hybrid DFT (HSE06) run on FrLiWO4 in No. 82 finished: calculated minimum direct band gap = 5.92 eV, calculated energy gap including spin-orbit interaction = 5.91 eV
hybrid DFT (HSE06) run on Ni2SiO5 in No. 2 finished: calculated minimum direct band gap = 2.33 eV, density = 4.87 g/cm3
hybrid DFT (HSE06) run on Mg7SBr12 in No. 148 finished: calculated minimum direct band gap = 5.14 eV, calculated energy gap including spin-orbit interaction = 4.97 eV, calculated smallest direct gap including spin–orbit coupling (SOC) = 4.97 eV
hybrid DFT (HSE06) run on GaSCl in P-3m1 finished: calculated minimum direct band gap = 3.62 eV
hybrid DFT (HSE06) run on URuS3 in Pnma finished: calculated minimum direct band gap = 1.61 eV
hybrid DFT (HSE06) run on Fe2CrW2N5 in No. 160 finished: calculated minimum direct band gap = 1.23 eV
hybrid DFT (HSE06) run on Mg4ZnO5 in No. 12 finished: calculated minimum direct band gap = 5.76 eV
LC-ωPBE run on Cs3Bi2I6Cl3 in P-3m1, on the r2SCAN+rVV10 structure finished: calculated minimum direct band gap = 6.91 eV [lab value: band gap = 2.07 eV]
r2SCAN0 run on NaLuS2 in R-3m, on the r2SCAN structure finished: calculated minimum direct band gap = 5.33 eV
r2SCAN+rVV10 run on C3H10BF4N in P21/m finished: calculated minimum direct band gap = 8.55 eV
hybrid DFT (HSE06) run on Li2BeCl4 in No. 121 finished: calculated minimum direct band gap = 7.70 eV, calculated energy gap including spin-orbit interaction = 7.61 eV
hybrid DFT (HSE06) run on MnGeO4 in Cmmm finished: calculated minimum direct band gap = 2.97 eV
hybrid DFT (HSE06) run on GdInPo2 in R-3m finished: calculated minimum direct band gap = 0.15 eV
hybrid DFT (HSE06) run on Ge3As2Te6 in No. 166 finished: calculated minimum direct band gap = 0.51 eV, calculated energy gap including spin-orbit interaction = 0.25 eV
B3LYP run on Na2Ti2As2O in I4/mmm finished: calculated minimum direct band gap = 0.97 eV
hybrid DFT (HSE06) run on K2TmYO4 in No. 10 (remark: 4f levels left out) finished: calculated minimum direct band gap = 5.65 eV
hybrid DFT (HSE06) run on BaHgBr4 in I41/a finished: calculated minimum direct band gap = 3.49 eV, calculated energy gap including spin-orbit interaction = 3.33 eV, calculated smallest direct gap including spin–orbit coupling (SOC) = 3.33 eV
hybrid DFT (HSE06) run on InCmSe2 in R-3m finished: calculated minimum direct band gap = 1.24 eV, calculated energy gap including spin-orbit interaction = 1.19 eV
hybrid DFT (HSE06) run on FePO4 in No. 20 finished: calculated minimum direct band gap = 4.31 eV
hybrid DFT (HSE06) run on AgScO2 in No. 194 finished: calculated minimum direct band gap = 4.24 eV, calculated energy gap including spin-orbit interaction = 3.53 eV [lab value: AgScO2 (R-3m): optical gap = 3.8 eV (powder, diffuse reflectance)]
hybrid DFT (HSE06) run on CdTiO3 in No. 26 finished: calculated minimum direct band gap = 3.97 eV, calculated energy gap including spin-orbit interaction = 3.96 eV [lab value: CdTiO3 (Pnma): band gap = 2.8 eV (powder, diffuse reflectance)]
hybrid DFT (HSE06) run on CaMg2TeO6 in No. 146 finished: calculated minimum direct band gap = 5.27 eV, calculated energy gap including spin-orbit interaction = 5.00 eV, calculated smallest direct gap including spin–orbit coupling (SOC) = 5.26 eV
hybrid DFT (HSE06) run on Cu2Mn(PO4)2 in No. 1 finished: calculated minimum direct band gap = 2.79 eV
hybrid DFT (HSE06) run on Cs2NaScP2 in No. 72 finished: calculated minimum direct band gap = 2.32 eV, calculated energy gap including spin-orbit interaction = 1.92 eV